CaGa2Sb2O7 in R32 was studied in r²SCAN, where its net magnetic moment μ equals 0.00 μB/atom.
ZrBi in P213 was studied in r²SCAN, where its ΔEf equals -0.47 eV atom⁻¹.
cuspidine-type Sr4Si2O7F2 was studied in r²SCAN, where its elastic shear modulus equals 43.0 GPa, its Young's modulus equals 109 GPa, its negative ratio of transverse to axial strain equals 0.27, its theoretical density equals 3.95 g cm⁻³, its inverse volume compressibility equals 78.4 GPa and its universal anisotropy equals 0.10.
Within r2SCAN+rVV10, Ba2Sn2Sb2P in C2/m is found to have a ΔEf of -0.72 eV atom⁻¹.
Within r2SCAN with HSE06 band edges, Al on the La site in lanthanum aluminum oxide (LaAlO3) in Cmcm (atomic position 8e: 0.33, 0, 0) is found to have an unpaired electron number in the q = +1 state of 1, an unpaired electron number in the q = 0 state of 0.00, an unpaired electron number in the q = -1 state of 1 and an unpaired electron number in the q = -2 state of 0.00.
lithium hydrogen sulfate (LiHSO4) in P21/c was studied in r2SCAN and r2SCAN+rVV10, where its high-frequency relative permittivity equals 2.25, its lattice contribution to the permittivity ε_latt equals 2.48, its n equals 1.50, its birefringence equals 0.050, its normal-incidence reflectivity from ε∞ equals 0.040 and its electronic polarizability volume equals 5.33 Å³ per formula unit.
Ca3La3Pt4 in Amm2 was studied in r²SCAN, where its plasma energy equals 2.32 eV, its RMS Fermi velocity equals 2.66 ×10⁵ m/s, its electrical resistivity times electron MFP equals 26.4 ×10⁻¹⁶ Ω m², its ħω_p,min equals 2.03 eV, its largest principal value of ωp equals 2.60 eV and its electrical resistivity times electron mean free path (ρ·λ) for transport along the best axis equals 21.6 ×10⁻¹⁶ Ω m².
Ge6SiC in P3m1 ((0001) in-plane biaxial strain of +0.75%) was studied in HSE06, where its mean atomic volume equals 20.0 Å³ per atom.
YPd3Zn2 in P6/mmm was studied in r²SCAN, where its mean Y Bader volume equals 16.8 Å³, its mean Pd Bader volume equals 20.0 Å³ and its mean Zn Bader volume equals 13.3 Å³.
InCdF2Cl in P4mm was studied in HSEsol, where its calculated E_gap equals 2.61 eV.
Li2PtO2 in Immm was studied in HSE06+BSE, where its lowest optically allowed excitonic transition energy equals 3.563 eV.
NiSb2O6 in P42/mnm was studied in r²SCAN, where its calculated E_gap equals 1.15 eV. Experiment gives NiSb2O6 (tetragonal trirutile, P42/mnm) a band gap of 3.2 eV (powder, nanostructure, UV-vis absorption).
Within SevenNet-0 (machine-learned potential), Ba3Nb2HfO9 in P-3m1 is found to have a mean atomic volume of 14.5 Å³ per atom.
Within r2SCAN+rVV10, RbKNa2I4 in P2/m is found to have a size of the K NMR quadrupolar coupling CQ of 0.944 MHz and a highest pure quadrupole resonance frequency of potassium of 0.475 MHz.
Within HSE06, TcTe2O6 in P-421m is found to have a calculated E_gap of 2.51 eV.
Within QSGW, antimony selenoiodide (SbSeI) in Pnma (based on the r²SCAN-rVV10 crystal structure) is found to have a calculated E_gap of 2.41 eV. In experiments on it, the band gap is 1.7 eV (single crystal, indirect).
zinc-blende InSb in F-43m was studied in r2SCAN + SOC (remark: The undoped crystal's own electrons and holes change the coefficient by 10 μV/K or more up to 10¹⁹ per cm³ at 300 K, up to 10¹⁹ at 600 K and up to 10¹⁹ at 900 K, and the second set's often at heavier doping and lower temperature too. Those values, of which some even have their sign reversed, hang on the gap, and on giving electrons and holes the same relaxation time. r2SCAN can close a real gap. HSE06 gives these bands a gap of 0.12 eV), where its S (undoped, 300 K) equals -66 μV/K, its S (undoped, 600 K) equals -64 μV/K and its S (undoped, 900 K) equals -80 μV/K.
Within r²SCAN, La4AgN in Pmmn is found to have a ΔEf of -0.55 eV atom⁻¹.
Y2MnHfO6 in P21/c was studied in r2SCAN+U, where its average Y Bader charge equals 2.23 e, its average Mn Bader charge equals 1.52 e, its average Hf Bader charge equals 2.64 e and its average O Bader charge equals -1.44 e.
BaUMoO6 in C2/c was studied in r2SCAN+U, where its net magnetic moment μ equals 0.00 μB/atom.
Tl2NiI2Cl2 in Fmmm was studied in r2SCAN+U+rVV10 shifted to the HSE06 gap, where its calculated offset of the absorption onset above the band gap equals 0.54 eV, its photon energy at which the direct absorption coefficient reaches 10 μm⁻¹ equals 2.92 eV, its optical absorption coefficient for vertical transitions at a wavelength of 589 nm equals 0.54 per μm and its ideal PCE at 0.5 μm absorber thickness (direct transitions only) equals 14.9 %.
Within r2SCAN+rVV10, glassy B-N-C-H (41 at.% N, 7 at.% C and 5 at.% H, balance B, ρ = 2.951 g/cm³) (remark: a learned potential made the glass) is found to have a specific heat capacity in the harmonic approximation at 500 K of 1.36 J/g·K and a specific heat capacity in the harmonic approximation at 600 K of 1.53 J/g·K.
Mg at the Ga position in 2H-gallium antimonide was studied in HSE06, where its (0/1-) CTL above the VBM equals 0.02 eV and its (0/1-) CTL below the CBM equals 0.72 eV.
Within HSE06, chalcopyrite ZGP in I-42d is found to have a calculated E_gap of 1.96 eV. Experiment gives it a band gap of 2.0 eV (single crystal, absorption edge and electroreflectance).